When TlNaSe2 in No. 166 is calculated with DFT-PBEsol, the formation energy per atom is -0.52 eV atom⁻¹. We ran DFT-r2SCAN on FeMnO3 in No. 1 and found that its formation energy per atom is -1.85 eV atom⁻¹. When cryolite (sodium aluminum fluoride) is calculated with r2SCAN+rVV10, the formation energy per atom is -3.44 eV atom⁻¹. In experiments on Na3AlF6 (P21/c), the formation enthalpy is -3284 kJ/mol (cryolite, 298 K). We ran DFT-r2SCAN on Al2ZnNb in No. 139 and found that its formation energy per atom is -0.40 eV atom⁻¹. We ran DFT-r2SCAN on Ir2La2I in No. 187 and found that its formation energy per atom is -1.13 eV atom⁻¹. We ran r2SCAN+rVV10 on PtSeS in Pnma and found that its formation energy per atom is -0.43 eV atom⁻¹. When aluminum orthoborate in No. 44 is calculated with DFT-r2SCAN, the formation energy per atom is -2.78 eV atom⁻¹. We ran DFT-r2SCAN on orthorhombic barium chloride and found that its formation energy per atom is -2.95 eV atom⁻¹. As measured, it has a formation enthalpy of -859.8 kJ/mol (C23, 298 K). We ran DFT-r2SCAN on MoNbK3O7 in No. 36 and found that its formation energy per atom is -2.42 eV atom⁻¹. We ran DFT-r2SCAN on thallium hexafluorogermanate in No. 225 and found that its formation energy per atom is -2.46 eV atom⁻¹. When ordered NaTa0.5Nb0.5O3 in No. 25 is calculated with SevenNet-l3i5 (machine-learned potential), the formation energy per atom is -2.52 eV atom⁻¹. We ran DFT-r2SCAN on MnLa2NaS5 in No. 140 and found that its formation energy per atom is -1.78 eV atom⁻¹. When ZrHfN in No. 156 is calculated with DFT-PBEsol, the formation energy per atom is -1.32 eV atom⁻¹. When elpasolite ScNaRb2F6 is calculated with DFT-HSE06, the formation energy per atom is -3.46 eV atom⁻¹. We ran DFT-r2SCAN on MoMgKF6 in No. 51 and found that its formation energy per atom is -3.13 eV atom⁻¹. We ran r2SCAN+rVV10 on Ta3Hg2S6 in No. 38 and found that its formation energy per atom is -0.97 eV atom⁻¹. We ran r2SCAN+rVV10 on AcNaCs2I6 in No. 148 and found that its formation energy per atom is -1.73 eV atom⁻¹. When anatase-type stannic oxide is calculated with rSCAN (remark: doubtful: it includes the strain energy of another functional's geometry), the formation energy per atom is -1.89 eV atom⁻¹. Experiment gives SnO2 (tetragonal, P42/mnm) a formation enthalpy of -581 kJ/mol (293 K). We ran DFT-r2SCAN on MgLuBC2 in No. 119 and found that its formation energy per atom is -0.21 eV atom⁻¹. When Al6Pt3Li2 in No. 164 is calculated with DFT-PBEsol, the formation energy per atom is -0.85 eV atom⁻¹. When AuScO2 in R-3m is calculated with r2SCAN+rVV10, the formation energy per atom is -2.46 eV atom⁻¹. When LaKSe2 in No. 166 is calculated with r2SCAN+rVV10, the formation energy per atom is -2.10 eV atom⁻¹. When CuBa in No. 194 is calculated with r2SCAN+rVV10, the formation energy per atom is -0.02 eV atom⁻¹. When ordered K0.5Li0.5F in No. 33 is calculated with DFT-r2SCAN, the formation energy per atom is -3.00 eV atom⁻¹. When OsK2H5Br in No. 107 is calculated with DFT-PBE (remark: not the ground state), the formation energy per atom is -0.21 eV atom⁻¹. We ran DFT-PBEsol on B33 NiZr and found that its formation energy per atom is -0.48 eV atom⁻¹. In the lab, NiZr (Cmcm) shows a formation enthalpy of -101 kJ/mol (298 K, direct synthesis calorimetry). We ran DFT-r2SCAN on Ag2TeI6 in No. 5 and found that its formation energy per atom is -0.20 eV atom⁻¹. We ran DFT-r2SCAN on Fe2YH6 in No. 216 and found that its formation energy per atom is -0.24 eV atom⁻¹. When Mn2ZnGa in I4/mmm is calculated with DFT-r2SCAN, the formation energy per atom is -0.16 eV atom⁻¹. When AlSrSi in No. 187 is calculated with DFT-r2SCAN, the formation energy per atom is -0.47 eV atom⁻¹. We ran DFT-r2SCAN on Na2ScF5 in Cmcm and found that its formation energy per atom is -3.62 eV atom⁻¹. When YB3O6 in P63/m is calculated with DFT-r2SCAN, the formation energy per atom is -2.88 eV atom⁻¹.